First-principles data

## Sc2HfN (Immm)
LDA results
calculated E_gap: 0.00 eV

## MgRh4Al3 (Cmmm), +1% biaxial strain in the (001) plane
PET-OMAD-S (machine-learned potential) results
elastic strain energy: 2.614 meV/atom
⟨σ∥⟩ (tension positive): 3.094 GPa

## Rb2GeS3 (C2/m)
r2SCAN results
V/N: 31.1 Å^3/atom
experiment: volume = 30.40 Å³/atom (296 K, diffraction)

## CdSnCl6 (R-3)
SevenNet-l3i5 (machine-learned potential) results
lowest zone-centre optic mode frequency (negative when imaginary): 51.70 cm-1

## cubic KMnF3 (100)/cubic TaRuSb (100) stack
r2SCAN+rVV10 results
work of separation (WoS): 1.34 J/m2
minimum atom–atom distance between film and substrate: 2.03 Å
interface dipole (ID): -0.81 eV

## Rb2CuF6 (I4/mmm)
r2SCAN shifted to the HSE06 gap results
calculated absorption threshold measured from the band-gap energy: 0.04 eV
direct absorption onset at α = 10 μm⁻¹: 2.12 eV
absorption coefficient at 589 nm from direct transitions: 8.0 per μm
photovoltaic efficiency limit of a 0.5 μm film from direct optical transitions: 10.1 %

## Sb3Se2 (R-3m), -3.6% biaxial strain in the (0001) plane
SevenNet-l3i5 (machine-learned potential) results
lowest zone-centre optic mode frequency (negative when imaginary): 28.87 cm-1

## MgAgZn2Te4 (Ama2)
mBEEF results
remark: doubtful: it includes the strain energy of another functional's geometry
formation energy: -0.49 eV/atom